Computed values

CoRuAl2 in P4/mmm by r²SCAN -> Co 3d partial density of states at the Fermi level per eV per Co atom 0.52, Ru 4d partial density of states at the Fermi level per eV per Ru atom 0.99, Al 3p partial density of states at the Fermi level per eV per Al atom 0.14
Ag2CeI8 in C2/m, no. 12 by r²SCAN+rVV10 -> NN I–I separation 2.74 Å, shortest Ag–I distance 2.75 Å, shortest Ce–I distance 3.02 Å
celsian (Al2BaO8Si2) by r²SCAN -> B/G 2.37, speed of longitudinal sound waves 6.48 km/s, shear-wave speed c_s 3.37 km/s, average sound velocity 3.77 km/s, Debye temperature 463 K, lower limit of lattice thermal conductivity 1.3 W/m-K
CaMg3O12Si4 in C2, no. 5 by r²SCAN shifted to the HSE06 gap -> refractive index for 589 nm light polarised at an angle of 32° to the a-axis 1.64, refractive index at 589 nm for light polarized along b 1.65, refractive index at 589 nm at 49° to the c axis 1.66
Au2La in P6/mmm, no. 191, (0001) facet by r²SCAN -> specific surface energy 0.91 J/m²
Ba2HfO6Zr in Fm-3m, no. 225, under biaxial strain of -3% in the (001) plane by BEEF-vdW -> volume 14.4 Å^3/atom
Ga3PtTi2 in P63/mmc, no. 194 by r²SCAN -> density of states at the Fermi level with spin-orbit coupling 0.36 per eV per atom
Al5CuSe8 in C2, no. 5 by r²SCAN -> volume 23.9 Å^3/atom
monoclinic Bi2Rh by r²SCAN + SOC (remark: The undoped crystal's own electrons and holes change the coefficient by 10 μV/K or more up to 10²⁰ per cm³ at 300 K, up to 10²¹ at 600 K and up to 10²¹ at 900 K, and the second set's often at heavier doping and lower temperature too. Those values, of which some even have their sign reversed, hang on the overlap, and on giving electrons and holes the same relaxation time. HSE06 gives these bands no gap) -> Seebeck coefficient S of the undoped material in its most conductive direction at 300 K 12 μV/K, Seebeck coefficient S of the undoped material in its most conductive direction at 600 K 4 μV/K, Seebeck coefficient S of the undoped material in its most conductive direction at 900 K -3 μV/K, thermoelectric power of the undoped crystal along its second-best conducting axis at 300 K 7 μV/K, thermoelectric power of the undoped crystal along its second-best conducting axis at 600 K -13 μV/K, thermoelectric power of the undoped crystal along its second-best conducting axis at 900 K -20 μV/K
InMgPdTi in P4mm, no. 99 by r²SCAN -> net spin moment 0.26 μ_B/atom
AuIn2Pd8 in Immm, no. 71, (010) facet, film thickness 10.6 Å by PET-OMat-S (machine-learned potential) -> specific surface energy 1.23 J/m²
AgCu3Se2 in C2/m by r²SCAN -> heat of formation -0.10 eV/atom
GeMo2Si3 in P4mm, no. 99 by GGA-PBEsol -> bulk resistivity at room temperature 17.6 μΩ cm
Mg2Pt5Si2Zn in P4/mbm, no. 127 by r²SCAN -> unscreened Drude plasma frequency ħω_p 4.97 eV, minimum principal-axis bare plasma energy ħω_p,min 3.54 eV, lowest plasmon excitation energy 18.61 eV, negative of the ratio of the real to the imaginary part of the permittivity at 633 nm 0.08, total solar absorptance of an opaque surface 38 %, luminous transmittance T_lum for a 10 nm thin film 26 %
GeO4Ti in Cmmm, no. 65, aluminum incorporated on the germanium sublattice (AlGe) by r²SCAN with HSE06 band edges (remark: further charges may be stable) -> emission FWHM at 300 K for electron capture in charge state 0 0.65 eV
GaPSZn in R3m, no. 160 by r²SCAN -> net spin moment 0.00 μ_B/atom
B2BaO8Si2 in Pnma, no. 62 by r²SCAN -> shortest B–O distance 1.46 Å, shortest Si–O distance 1.61 Å, shortest Ba–O distance 2.66 Å
ScAuSn in Pnma by revTPSS -> DOS within ~0.4 eV of E_F 0.577 states/eV per atom
Ba6RhSe2Br3 in C2/m by HSE -> theoretical single-spin-channel band gap 1.62 eV
Cu4LaPt in F-43m, no. 216 by r²SCAN -> number of electrons in occupied 3d states per Cu atom 9.7, occupied Cu 3d band center relative to the Fermi level -3.11 eV
VMnCoIr in Pmmm by r²SCAN -> C_abs/V of a small sphere in water (400–700 nm) 9.1 μm²/μm³, C_abs/V of a small sphere in water (700–1350 nm) 4.3 μm²/μm³
Ga7La3Ni2 in R-3m, no. 166 by r²SCAN -> unscreened Drude plasma frequency ħω_p 4.16 eV, minimum principal-axis bare plasma energy ħω_p,min 3.89 eV, lowest plasmon excitation energy 13.47 eV, total solar absorptance of an opaque surface 40 %, luminous transmittance T_lum for a 10 nm thin film 18 %, hyperbolic spectral bandwidth Δ(ħω) 0.00 eV
Hf5ZnSn3 in P63/mcm by r²SCAN -> Hf 5d partial density of states at the Fermi level per eV per Hf atom 0.94, Zn 3d partial density of states at the Fermi level per eV per Zn atom 0.015, Sn 5s partial density of states at the Fermi level per eV per Sn atom 0.013, Sn 5p partial density of states at the Fermi level per eV per Sn atom 0.12
In0.25Ga0.75As0.375P0.625/Al0.0625Ga0.9375As0.125P0.875 heterojunction, (110) orientation, at the in-plane lattice constant of GaP by HSE06 + SOC -> conduction-band edge of Al0.0625Ga0.9375As0.125P0.875 above that of In0.25Ga0.75As0.375P0.625 0.379 eV, valence-band edge of In0.25Ga0.75As0.375P0.625 above that of Al0.0625Ga0.9375As0.125P0.875 0.428 eV, theoretical band gap of In0.25Ga0.75As0.375P0.625 1.281 eV, theoretical band gap of Al0.0625Ga0.9375As0.125P0.875 2.088 eV
Li2PbSe3Sn in Cm, no. 8 by TPSS -> hole effective mass m_h* harmonically averaged over directions 0.552 m₀
Y3NiLiCuAl3 in P-62c, +2.4% biaxial strain in the (0001) plane by r²SCAN -> DOS within ~0.4 eV of E_F 0.740 states/eV per atom, E(ε) − E(0) 6.105 meV per atom, average of the two in-plane principal stresses (tension taken as positive) 1.241 GPa
O4TaY in I41/amd, no. 141 by DD-RSH-CAM -> theoretical E_g 7.40 eV [lab value: O4TaY (P2/c): optical gap 5.1 eV (at an unstated temperature, from absorption and luminescence, on a powder)]
GaHf2N in R3m, no. 160 by r²SCAN -> elastic constant C11 320 GPa, elastic constant C12 81.1 GPa, elastic constant C13 104 GPa, elastic constant C33 289 GPa, elastic constant C44 116 GPa, elastic constant C14 -7.9 GPa
C4ScTa3 in Cmmm, no. 65 by r²SCAN -> density of states at the Fermi energy 0.26 per eV per atom
LaHfRh2 in Cmcm by r²SCAN -> unscreened Drude plasma frequency ħω_p 4.04 eV, minimum principal-axis bare plasma energy ħω_p,min 2.24 eV, lowest plasmon excitation energy 12.00 eV, negative of the ratio of the real to the imaginary part of the permittivity at 633 nm 0.05, total solar absorptance of an opaque surface 44 %, luminous transmittance T_lum for a 10 nm thin film 29 %
PtS0.743Se1.257 in P-3m1, no. 164, random alloy by HSE -> theoretical E_g 0.52 eV
CaIr3B2 in P6/mmm by the RPA on a reaction (on r²SCAN's orbitals, with some energies from r²SCAN) (remark: from its rivals) -> RPA-calculated energy liberated on incorporation of N2 3.01 eV per molecule